First-principles data

amorphous Ge$_{34}$Se$_{24}$Te$_{42}$ by r2SCAN+rVV10 (remark: a learned potential made the glass) → harmonic vibrational heat capacity per unit mass at 100 K 0.191 J/(g K), harmonic vibrational heat capacity per unit mass at 150 K 0.221 J/(g K), harmonic vibrational heat capacity per unit mass at 200 K 0.235 J/(g K), harmonic vibrational heat capacity per unit mass at 250 K 0.242 J/(g K), harmonic vibrational heat capacity per unit mass at 300 K 0.246 J/(g K), harmonic vibrational heat capacity per unit mass at 400 K 0.251 J/(g K)
chalcopyrite CuInS$_{2}$ [I$\bar{4}$2d, No. 122], (001) in-plane biaxial strain of +3% by HSE06 hybrid DFT → calculated band gap 1.2 eV [experimental value: unstrained CuInS2 (I-42d): band gap = 1.56 eV (powder, optical transmission)]